Task: estimate the DFT-r2SCAN result for tantalum monoboride [I4₁/amd, no. 141].
Answer: E_f -0.86 eV/atom

Q: What does PET-OMAD-S (machine-learned potential) give for LaRh3B [Pm-3m]?
A: The longitudinal wave velocity of the polycrystalline aggregate is 4.906 km/s, the shear sound speed (polycrystalline) is 2.424 km/s and the θD^el is 326.9 K.

Task: estimate the r2SCAN+U result for RbCr₂F₆ [Imma, no. 74].
Answer: E_f -2.96 eV/atom

Q: What does DFT-PBEsol give for digallium pentatelluride [I4/m, no. 87] (remark: doubtful)?
A: The static dielectric constant is 25.3.

Q: What does SevenNet-0 (machine-learned potential) give for ordered Cd₀.₅Zn₀.₅Ga₂O₄ [F-43m, no. 216] (remark: without LO-TO splitting)?
A: The highest-frequency Γ mode without LO–TO splitting is 718 cm⁻¹.

Task: estimate the DFT-r2SCAN result for Ge₃TeI₂Br₂ [P-3m1, no. 164].
Answer: high-frequency dielectric constant 9.72

When BiOF (P4/nmm) is measured, the density is 9.21 g/cm³ (zavaritskite, from X-ray cell).
Task: estimate the r2SCAN+rVV10 result for zavaritskite (bismuth oxyfluoride).
Answer: volumetric mass density 9.45 g/cc and cohesive energy (E_coh) 4.11 eV/atom

Q: What does DFT-r2SCAN give for HfCuGa [P6₃/mmc, no. 194]?
A: The modulus of rigidity is 80 GPa and the Young's modulus E is 202 GPa.

Task: estimate the the Bethe-Salpeter equation (on r2SCAN's bands) result for HgSeO₂F [P-1, no. 2].
Answer: Eb^BSE (lowest singlet exciton) 0.931 eV, energy separation from S1 to the first bright excitonic state 0.000 meV, total oscillator strength density of the lowest-lying bright exciton 5.02 per nm³, f_osc (first bright exciton, optimal polarization) 15.1 per nm³ and E(S1) − E(T1) 666.7 meV

Experimentally, DyNi4B (P6/mmm) has a = 4.986, c = 6.95 Å (298 K).
Q: What does DFT-PBE give for DyNi₄B [P6/mmm, no. 191]?
A: The length of lattice vector a is 4.962 angstrom and the lattice parameter c is 6.944 angstrom.

Q: What does r2SCAN+D4 give for Li₅TiN₃ [Imm2, no. 44]?
A: The E_f is -1.02 eV/atom.

Q: What does spin-polarised G0W0@HSE06 (with PBE+U's spin-orbit coupling added) give for vanadium(II) fluoride [P4₂/mnm, no. 136]?
A: The conduction-band-edge exchange splitting ΔEex (G₀W₀/HSE06 + SOC) is 0.00 eV, the G0W0(HSE06) quasiparticle gap including SOC is 5.62 eV and the HSE06+G0W0+SOC energy of the lowest empty d level relative to the conduction band minimum is 1.68 eV.

When unstrained MgAl2O4 (Fd-3m) is measured, the volume is 9.42 Å³/atom (diffraction).
Task: estimate the rigid-ion Morse (force field) result for magnesium aluminate spinel [Fd-3m, no. 227] (uniaxially strained by -1% along [001]).
Answer: volume per atom 9.4 Å3/atom

Q: What does DFT-r2SCAN give for Zr4Re5Tc3 [P-6m2]?
A: The volumetric mass density is 12.76 g/cc, the energy relative to competing phases is 4 meV/atom, the cohesive energy (E_coh) is 6.99 eV/atom and the density of states at the Fermi level is 0.81 per eV per atom.

Q: What does r2SCAN+U give for MnBrCl [Pmn2₁, no. 31]?
A: The volume per atom is 24.9 Å3/atom.

Q: What does r2SCAN+rVV10 give for chalcopyrite zinc tin arsenide [I-42d, no. 122]?
A: The magnetic moment is 0.00 μB per atom.

Q: What does DFT-r2SCAN give for Li₈Tc [R-3, no. 148] (non-spin-polarized)?
A: The E_f is 0.31 eV/atom.

Q: What does DFT-r2SCAN give for the (010) surface plane of ordered ZrSi₀.₅Ge₀.₅ [P2₁/m, no. 11] (3.9-Å-thick slab) (remark: doubtful: it includes the strain energy of another functional's geometry)?
A: The γ_surf is 1.77 J/m^2.

Task: estimate the r2SCAN+rVV10 result for CsRbBe₂O₃ [C2/m, no. 12].
Answer: magnetic moment 0.00 μB per atom

Task: estimate the DFT-r2SCAN result for SrZn₂Sn₂ [P4/nmm, no. 129].
Answer: magnetic moment 0.00 μB per atom

Q: What does PBEsol+DMFT at 600 K with a fixed double counting give for Mo₂CoBe₃ [P6₃/mmc, no. 194]?
A: The spectral weight on magnetic ions normalised to the total at the poorer edge of the DMFT energy gap, assigned 0 if there is no gap or a broad band sets it is 0.0 %.

Task: estimate the r2SCAN+U result for Li3Mn2Sc3O8 [P3m1].
Answer: volume per atom 10.8 Å3/atom

Q: What does PET-OMat-S (machine-learned potential) give for ordered Ga₀.₅Al₀.₅N [P4/mmm, no. 123] (-3% [001] uniaxial strain, lateral dimensions fixed)?
A: The lowest ω_opt(Γ) (< 0 if imaginary) is 214.8 cm⁻¹.

Task: estimate the r2SCAN+rVV10 result for Sr₃In₂Ge [Cmcm, no. 63].
Answer: volumetric mass density 4.72 g/cc, energy relative to competing phases 26 meV/atom, cohesive energy (E_coh) 3.15 eV/atom and density of states at the Fermi level 0.40 per eV per atom